Calculated properties

compound & symmetry & system & method & remark & result & lab value \\
\hline
CaCrO3 & - & (001) film, about 8 Å thick, with Se for the outermost O & hybrid DFT (HSE06) & - & ionization energy 6.15 eV & - \\
C26H27NO4 & P1 & - & r²SCAN+rVV10 & - & mean electron mass 5.90 m_e & - \\
AgPS & Pnma & -1.2% biaxial strain in the (001) plane & SG4 & - & density of states within about 0.4 eV of the Fermi level 0.064 states/eV per atom; energy relative to the unstrained cell 1.576 meV/atom; mean in-plane stress, positive in tension -1.034 GPa & - \\
β-Ga2Se3 & Cc & - & revPBE & - & lattice constant a 6.913 Å; lattice constant b 12.233 Å; lattice constant c 6.844 Å; cell angle β 108.36 degrees & a = 6.66 Å (diffraction structure determination, on the paper's own axes) \\
CeCaLi2Cl8 & P-1 & - & r²SCAN+rVV10 & - & electron density of states mass 38 m_e; effective density of conduction states at 300 K 5.8e+21 per cm³; distance to the next conduction band 0.13 eV; hole mass 7.4 m_e; hole density of states mass 9.2 m_e; effective density of valence states at 300 K 7e+20 per cm³ & - \\
Ca2RbCsSb2 & P4mm & - & DFT-PBEsol & - & energy of formation -0.82 eV/atom & - \\
Co6TiAs4 & P-6m2 & - & r²SCAN+SOC & - & orbital moments (spins along c, Ti) -0.015 μB & - \\
Y10Pt5Sb & P4/nbm & - & DFT (r2SCAN) & the magnetic order is undecided & largest atomic moment 0.06 μB; magnetisation 0.03 T; size of the spin polarisation at Fermi level 1 % & - \\
ordered Sb2Te1.5Se1.5 & R3m & (11-20) slab & r²SCAN+rVV10 & - & surface energy 0.49 J/m2 & - \\
Sc8AsSe4S3 & R-3m & - & DFT (r2SCAN) & - & bulk modulus 93 GPa & - \\
Heusler Ni2NbGa & Fm-3m & - & BEEF-vdW & - & lattice constant a 6.015 Å & a = 5.956 Å (experimental value quoted from Waki et al.) \\
Ca3SbBO3 & P63/mmc & F on O's site & r²SCAN with HSE06 band edges & further charges may be stable & emission width at 300 K (hole capture at charge -1) 0.62 eV & - \\
SrAl2S4 & Cccm & holes & r²SCAN+SOC & - & highest power factor over relaxation time (300 K) 20 ×10¹⁰ W/(m K² s); highest power factor over relaxation time (600 K) 38 ×10¹⁰ W/(m K² s); highest power factor over relaxation time (900 K) 47 ×10¹⁰ W/(m K² s) & - \\
Im-3m Na(111) on P63/mmc LiNbO2(0001) & - & - & r²SCAN+rVV10 & this method failed a lab check: work of separation & work of separation 0.783 J/m² & - \\
Ba2LaTaO6 & R-3 & Lu substituting for Ta, 1 in 4 & DFT (r2SCAN) & - & lattice constant a 6.179 Å; lattice constant c 14.88 Å; mean distance from the doped site to its 6 nearest neighbours 2.146 Å; change in volume per atom 1.261 % & - \\
Zn3Rh2Ni & P-3m1 & - & DFT (r2SCAN) & - & resistivity times mean free path along worst axis 13.2 ×10⁻¹⁶ Ω m² & - \\
SnAu & R-3m & - & DFT-PBEsol & without LO-TO splitting & top optical phonon 130 cm-1 & - \\
NiRhW2 & Pmm2 & - & HISS & - & calculated band gap 0.00 eV & - \\
Ga2CuPS2 & I-4m2 & - & PET-MAD-S 1.6 (machine-learned potential) & without LO-TO splitting & top optical phonon 372 cm-1 & - \\
Au3Fe2Ge & P63/mmc & - & DFT-PBEsol & - & net moment 1.02 μB/atom & - \\
cassiterite (SnO2) & - & F_O–V_Sn center & hybrid DFT (HSE06) & F_O–v_Sn can rearrange into a lower defect & metastable transition level above valence band (-1/-2) 1.71 eV; metastable transition level below conduction band (-1/-2) 1.13 eV & - \\
Ge3Se4 & C2/m & (100) slab, terminated by half a layer of Ge over 2 Se & DFT (r2SCAN) & - & outer atoms move out from slab middle (Ge) -0.02 Å & - \\
FeMoWNb & Imm2 & - & SevenNet-0 (machine-learned potential) & - & volume 15.3 Å³/atom & - \\
CsRb3Ba4As2Sb2 & I4mm & - & vdW-DF3-opt2 & doubtful: it includes the strain energy of another functional's geometry & energy of formation -0.76 eV/atom & - \\
ScRb2CsI6 & R3 & - & r²SCAN+rVV10 & - & field gradient Vzz (Cs) 3.88 ×10²¹ V/m²; field gradient's asymmetry (Cs) 0.00; quadrupole coupling size (Cs) 0.322 MHz; highest NQR line (Cs) 0.069 MHz; field gradient Vzz (Sc) 0.026 ×10²¹ V/m²; field gradient's asymmetry (Sc) 0.00 & - \\
C34H38N4O2 & P-1 & - & r²SCAN+rVV10 shifted to the HSE06 gap & - & refractive index at long wavelengths 2.18; electronic permittivity 4.73; birefringence at long wavelengths 1.269; birefringence at 589 nm 2.001; onset of direct absorption at 1 per μm 1.78 eV; calculated onset above band gap 0.04 eV & - \\
PbZn5Pr2 & Cmcm & - & DFT (r2SCAN) & - & colour CIELAB (L*) 77; colour CIELAB (a*) -1; colour CIELAB (b*) -5; colour CIELAB (C*) 5 & - \\
ordered Sr0.25Ca0.75Pt2 & R3m & - & DFT (r2SCAN) & - & states at the Fermi level 0.65 per eV per atom & - \\
glassy Si0.67Ta0.24Y0.09OxNy (N/(N+O) = 0.18) & - & - & hybrid DFT (HSE06) & a learned potential made the glass & calculated gap with tail states 3.787 eV & - \\
Nd4B4O11F2 & C2/c & - & DFT (r2SCAN) & - & mean longitudinal polar phonon 59 meV & - \\
Ag3Sn3Ge2Sb6 & I-43m & - & HSEsol & - & calculated band gap 1.02 eV & - \\
RhScSi & Pnma & - & DFT (r2SCAN) & - & mean on site force constant (Sc) 122 N/m; mean on site force constant (Rh) 171 N/m; mean on site force constant (Si) 173 N/m & - \\